First-principles data

compound & space group & case & method & remark & formation energy [eV atom⁻¹] & expt. \\
\hline
La3SeS2 & Immm & - & r2SCAN+rVV10 & - & -2.39 & - \\
rhombohedral LaZnPO & R3̄m, No. 166 & - & hybrid DFT (HSE06) & doubtful: it includes the strain energy of another functional's geometry & -2.04 & - \\
Co3NiAl2Si4 & P3m1 & - & DFT (r2SCAN) & - & -0.47 & - \\
orthorhombic Zr₆Co₂Ga & Immm, No. 71 & - & DFT (r2SCAN) & - & -0.21 & - \\
orthorhombic TaTiNb₄Mo₆ & Cmmm, No. 65 & 2/2 SL & PET-OMat-S (machine-learned potential) & - & -0.10 & - \\
monoclinic Eu₂FeSbO₆ & C2/m, No. 12 & - & r2SCAN+U & - & -2.50 & - \\
hexagonal LaPdAs & P6̄m2, No. 187 & - & LAK & - & -1.30 & - \\
BaPt(CN)4 & P4/mcc & - & rev-vdW-DF2 & - & -0.21 & - \\
rhombohedral cobalt titanate (CoTiO₃) & R3̄, No. 148 & - & DFT (r2SCAN) & - & -2.48 & formation enthalpy = -291.5 kcal/mol, or -2.528 eV/atom (298 K) \\
orthorhombic MnPd₂PtO₆ & Cmmm, No. 65 & - & DFT (PBEsol) & - & -0.75 & - \\
Pt2Pd2Fe3Co3 & Pmn21 & 2 + 2 superlattice & DFT (r2SCAN) & doubtful: it includes the strain energy of another functional's geometry & -0.09 & - \\
orthorhombic NbMn₂B₄ & Immm, No. 71 & - & DFT (r2SCAN) & - & -0.60 & - \\
orthorhombic Sr₃WN₄ & Pmn2₁, No. 31 & - & DFT (r2SCAN) & - & -1.14 & - \\
tetragonal Mg₂PbSiBi₄ & I4̄, No. 82 & - & r2SCAN+SOC & - & 0.05 & - \\
monoclinic MgCd₂AsClI₂ & Pm, No. 6 & - & hybrid DFT (HSE06) & - & -0.87 & - \\
tetragonal LaVS₄ & I4₁/a, No. 88 & - & DFT (PBEsol) & - & -1.24 & - \\
Rb2CaIrO6 & Fm-3m & - & DFT (r2SCAN) & - & -1.55 & - \\
orthorhombic Rb₂UOS₃ & Immm, No. 71 & - & r2SCAN+rVV10 & - & -1.86 & - \\
monoclinic Cd₃SbCl₃ & Pm, No. 6 & - & DFT-LDA & doubtful: it includes the strain energy of another functional's geometry & -0.69 & - \\
rhombohedral ordered InTe₀.₅Se₀.₅ & R3m, No. 160 & - & r2SCAN+rVV10 & - & -0.53 & - \\
monoclinic Ca₂Ge₄Se₃S₃ & P2/m, No. 10 & - & SevenNet-l3i5 (machine-learned potential) & - & -0.75 & - \\
triclinic Sr₂PtAlO₆ & P1̄, No. 2 & - & DFT (r2SCAN) & - & -2.33 & - \\
V2NAs & P63/mmc & - & DFT (r2SCAN) & - & -0.84 & - \\
tetragonal Sc₅Pt₂Bi & I4/mcm, No. 140 & - & DFT (r2SCAN) & - & -0.96 & - \\
tetragonal Ir₅Zn₂SiB₂ & P4/mbm, No. 127 & - & DFT (r2SCAN) & - & -0.40 & - \\
NiAgSn2 & P-3m1 & - & DFT (r2SCAN) & - & -0.06 & - \\
monoclinic MnInF₅ & C2/c, No. 15 & - & r2SCAN+U & - & -2.84 & - \\
rhombohedral Bi₆NbO₁₂ & R3̄, No. 148 & - & DFT (PBEsol) & - & -1.49 & - \\
Sc3Zr2N5 & C2/m & - & DFT (r2SCAN) & - & -2.12 & - \\
hexagonal MgCrB₄ & P6/mmm, No. 191 & - & DFT (r2SCAN) & - & -0.27 & - \\
tetragonal diplatinum silicide (Pt₂Si) & I4/mmm, No. 139 & - & revPBE & - & -0.71 & formation enthalpy = -190 kJ/mol (298.15 K, calorimetry) \\
tetragonal Ir₂Mo₂Si₃Ge & P4mm, No. 99 & - & DFT (r2SCAN) & - & -0.14 & - \\